First-principles data

## orthorhombic Ba₃CeSe₇ (space group Imm2)
strained cells' levels (r²SCAN, without spin-orbit coupling) results
hole deformation potential Ξh: 1.2 eV

## ilmenite-type TlSbO₃, at 600 K
r²SCAN+rVV10 results
lattice thermal conductivity along the a axis: 2.4 W/mK
κL,b: 2.4 W/mK

## rhombohedral Rb₃Sc₃TiS₈ (space group R3̄m)
r²SCAN+rVV10 results
electron DOS effective mass: 1.4 m_0
conduction band effective density of states Nc at 300 K: 4.3e+19 per cm³
energy separation to the next conduction band: 0.06 eV
hole effective mass: 0.68 m_0
mdh*: 1.8 m_0
NV (300 K): 6.2e+19 per cm³

## tetragonal BeTe (space group P4₂/mnm), +2% uniaxial strain along [110], other dimensions held
r²SCAN+D4 results
total (electronic + ionic) dielectric constant: 8

## cubic Y₃Au₃Sb₄ (space group I4̄3d), electrons
r²SCAN+SOC results
remark: The undoped crystal's own electrons and holes change the coefficient by 10 μV/K or more up to 10¹⁸ per cm³ at 600 K and up to 10¹⁹ at 900 K, and the second set's often at heavier doping and lower temperature too. Those values hang on the gap, and on giving electrons and holes the same relaxation time. r2SCAN usually makes a gap too narrow. HSE06 gives these bands a gap of 0.86 eV
maximum S²σ/τ at 300 K for abs(S) ≥ 100 μV/K: 12 ×10¹⁰ W/(m K² s)

## hexagonal BaPd₃Ag₂ (space group P6/mmm)
r²SCAN results
Ba 5p PDOS per atom integrated over occupied states: 6.0
occupied Ba 5p band center relative to the Fermi level: -13.36 eV
Pd 4d PDOS per atom integrated over occupied states: 9.5
occupied Pd 4d band center relative to the Fermi level: -2.05 eV
Ag 4d PDOS per atom integrated over occupied states: 9.8
occupied Ag 4d band center relative to the Fermi level: -4.63 eV

## tetragonal TiNiAg (space group I4mm)
r²SCAN results
wavelength of the dip in reflectivity: 650 nm
dip reflectivity R_dip: 47 %

## mitrofanovite Pt₃Te₄, at 1 GPa
r²SCAN results
volume per atom: 24 Å^3/atom
expt.: Pt3Te4 (R-3m) at ambient pressure: volume 23.21 Å³/atom (diffraction)

## hexagonal NaPt₂Cu₃ (space group P6/mmm), (101̄0) surface plane
r²SCAN results
remark: on the NaCu side of (10−10), with the saddle 0.29 eV below the gas
Ea(H₂O(g) dissociative adsorption, r2SCAN): 0.00 eV

## monoclinic K₂CdHfSe₄ (space group P2/m)
HSE results
computed direct band gap: 1.55 eV
computed electronic band gap Eg with SOC included: 1.43 eV
computed lowest direct energy gap with spin–orbit effects: 1.55 eV

## SrTiSi2O7 (space group Cmcm)
r²SCAN results
first-order pressure coefficient of the electronic gap: 12.4 meV/GPa
computed change in band gap per unit volumetric strain: -1.22 eV
computed V(∂Eg^dir/∂V): -1.36 eV
bulk modulus −V(∂P/∂V): 98.4 GPa

## orthorhombic Y₂PtZn (space group Amm2)
r²SCAN results
volume per atom: 23 Å^3/atom

## triclinic Ni₅(SeO₃)₄Br₂ (space group P1̄), at 300 K
r²SCAN+U results
lattice thermal conductivity along the a axis: 3.0 W/mK
κL,b: 2.5 W/mK
phonon thermal conductivity parallel to c: 1.6 W/mK

## tetragonal SrAl₂Te₄ (space group I422)
r²SCAN and r²SCAN+rVV10 results
refractive index n⊥ for polarisation normal to c: 2.472
index of refraction for c-polarized light: 2.755

## Co2NiCuN (space group P4/mmm)
r²SCAN results
reflectance at a wavelength of 450 nm: 39 %
reflectance at a wavelength of 550 nm: 46 %
reflectance at a wavelength of 633 nm: 51 %
reflectance at a wavelength of 650 nm: 52 %

## Mg5Pd6Sb (space group Cmmm)
r²SCAN results
resistivity–mean free path product along the worst axis: 12.9 ×10⁻¹⁶ Ω m²

## tetragonal MnFe₂ZnN (space group P4/mmm), +2% biaxial strain in the (110) plane
PET-OMat-S (machine-learned potential) results
remark: without LO-TO splitting
highest phonon wavenumber at q = 0 (without LO–TO splitting): 590 cm⁻¹

## HgTcF5 (space group C2/c)
r²SCAN results
enthalpy of formation: -2.0 eV per atom

## a-Se-Ge-As-Te (23 at.% Ge, 18 at.% As and 18 at.% Te, balance Se)
r²SCAN+rVV10 results
remark: a learned potential made the glass
density ρ: 4.63 g/cm³

## Sr2NpPuO6 (space group P21/c)
r²SCAN+U results
energy above hull (E_hull): 21 meV atom⁻¹
density ρ: 7.89 g/cm³

## GdYCBr2 (space group P3m1)
r²SCAN+rVV10 shifted to the HSE06 gap results
n(0): 2.66
clamped-ion dielectric permittivity ε(∞): 7.06
refractive index at 589 nm: 2.51
birefringence in the long-wavelength limit: 0.329
optical anisotropy Δn (589 nm): 0.167
direct-transition absorption onset at α = 1 × 10⁴ cm⁻¹: 1.35 eV

## hexagonal Nb₃CN₂ (space group P6̄2m)
GGA-PBEsol results
lowest zone-center optical phonon frequency (negative if imaginary): 226.8 cm⁻¹
phonon-induced electrical resistivity in the c direction at 300 K: 21.97 μΩ cm
λe-ph: 0.258
electron mean free path λ (300 K): 7.296 nm

## TlAtBr2 (space group R-3m)
r²SCAN+rVV10 results
average Bader charge of Tl: 0.70 e
average Bader charge of At: 0.32 e
average Bader charge of Br: -0.51 e

## hexagonal Hf₃PdAl₃Si₂ (space group P6̄2m)
r²SCAN results
size of the Pd NMR quadrupolar coupling CQ: 37.1 MHz
maximum palladium nuclear quadrupole resonance (NQR) frequency: 11.1 MHz
electric field gradient (EFG) Vzz at aluminum nuclei: -1.31 ×10²¹ V/m²
quadrupole asymmetry parameter for aluminum: 0.53
size of the Al NMR quadrupolar coupling CQ: 4.66 MHz
maximum aluminum nuclear quadrupole resonance (NQR) frequency: 1.33 MHz

## cubic Pt₇Al (space group Fm3̄m)
GGA-PBEsol results
remark: without LO-TO splitting
highest phonon wavenumber at q = 0 (without LO–TO splitting): 214 cm⁻¹

## Al2AmTe4 (space group P4/nbm)
r²SCAN+rVV10 results
effective mass of electrons: 0.25 m_0

## MgZnO2 (space group Pna21)
r²SCAN results
effective mass of electrons: 0.32 m_0

## triclinic AsS₅F (space group P1)
r²SCAN and r²SCAN+rVV10 results
index of refraction (polarization at polar angle 5° from z, azimuth −140° from x): 2.018
index of refraction (polarization at polar angle 85° from z, azimuth 59° from x): 2.352
index of refraction (polarization at polar angle 88° from z, azimuth −31° from x): 2.565

## tetragonal Sr₃MnSnO₇ (space group I4mm)
r²SCAN+U results
energy above hull (E_hull): 47 meV atom⁻¹
density ρ: 5.75 g/cm³
formation energy per atom including spin-orbit coupling: -2.621 eV per atom

## trigonal TiNbNi₂Zn₂ (space group P3̄m1)
GGA-PBEsol results
compression modulus: 172 GPa

## hexagonal TbCuPb (space group P6₃mc)
r²SCAN results
unscreened Drude plasma energy: 1.98 eV
unscreened plasma energy (minimum over polarisation directions): 1.34 eV
position of the lowest plasmon resonance: 13.54 eV
opaque-surface solar absorptance α_sol: 48 %
VLT (10 nm film): 17 %
spectral width of the hyperbolic regime: 0.00 eV

## Fm3̄m PbF₂ (111)/F4̄3m InAs (111)A interface, coincidence cell 3
r²SCAN+rVV10 results
work of separation W_sep: 0.737 J m⁻²
shortest interatomic distance across the interface: 2.25 Å
interfacial dipole: -0.592 eV